When monoclinic CaPb2SnTe4 in No. 10 (+1.2% strain applied along the [001] axis) is calculated with HSE06, the longest distance from Pb to its first shell of neighbours is 3.279 Å and the mean transverse strain is -0.366 %.
When Sr4Ru2CoNiSi4 in Aem2 is calculated with MACE-MPA-0 (machine-learned potential), the transverse speed of sound in a polycrystal is 2.258 km/s and the elastic Debye temperature is 258.3 K.
When YIrBi in F-43m is calculated with r2SCAN+rVV10, the states at the Fermi level is 0.85 per eV per atom.
When tetragonal KNaMoO2F4 in No. 129 is calculated with r2SCAN, the r2SCAN gap without the coupling is 1.97 eV.
When orthorhombic YSeF in No. 63 is calculated with r2SCAN, the field gradient Vzz (Y) is -2.72 ×10²¹ V/m², the field gradient's asymmetry (Y) is 0.61, the field gradient Vzz (Se) is -3.07 ×10²¹ V/m², the field gradient's asymmetry (Se) is 0.68, the field gradient Vzz (F) is -2.00 ×10²¹ V/m² and the field gradient's asymmetry (F) is 0.08.
When trigonal Rb2MgMnH6 in No. 164 is calculated with r2SCAN, the energy above hull is 8 meV/atom, the cohesive energy is 2.30 eV/atom and the density is 2.75 g/cm³.
We ran r2SCAN+rVV10 with HSE06 band edges on O on Se's site in AgGaP2Se6 in P-31c and found that its unpaired electrons (charge +1) is 1 and its unpaired electrons (charge 0) is 0.00.
We ran r2SCAN on rhombohedral HfTiZnC in No. 160 (remark: metallic, and in good metals electrons carry most of the heat) and found that its bulk over shear modulus is 2.19, its longitudinal sound speed is 4.94 km/s, its transverse sound speed is 2.63 km/s, its mean sound speed is 2.94 km/s, its Debye temperature is 356 K and its minimum lattice thermal conductivity is 0.94 W/(m K).
When RuSi (P213) is measured, the band gap is 0.26 eV (electrical transport). We ran DD-RSH-CAM with spin-orbit coupling on FeSi-type RuSi in No. 198 and found that its computed band gap is 0.4 eV.
When SrPd2Al8 in C2/m is calculated with r2SCAN, the permittivity at 633 nm (ε1) is -2.9 and the permittivity at 633 nm (ε2) is 21.
We ran r2SCAN+rVV10 on TiN(001) on Ta-ended Ta2N(0001) (ε-Fe2N structure) and found that its spacing is 2.03 Å.
When electrons in Cd3ZnSe4 in P-43m is calculated with HSE06 + SOC, the highest power factor over relaxation time (300 K) is 1.4 ×10¹⁰ W/(m K² s), the highest power factor over relaxation time (600 K) is 3.7 ×10¹⁰ W/(m K² s) and the highest power factor over relaxation time (900 K) is 6.7 ×10¹⁰ W/(m K² s).
When P21/m ZrTe3(001) on Fm-3m MgO(100) is calculated with r2SCAN+rVV10 with HSE06 band edges (remark: this method failed a lab check: a barrier's change between two metals on one substrate), the electron barrier is 5.31 eV and the hole barrier is 1.38 eV.
When Si(111) with an Y2In overlayer is calculated with r2SCAN, the interface energy is -0.22 J/m².
When Cs2NaInI4 in P2/m is calculated with PET-MAD-S 1.6 (machine-learned potential), the bulk modulus is 12 GPa.
We ran r2SCAN+rVV10 on tetragonal Rb2KZnCl5 in No. 140 and found that its electrons per atom (filled shells, Cl 3p) is 5.7 and its band centre from the valence band top (filled shells, Cl 3p) is -1.33 eV.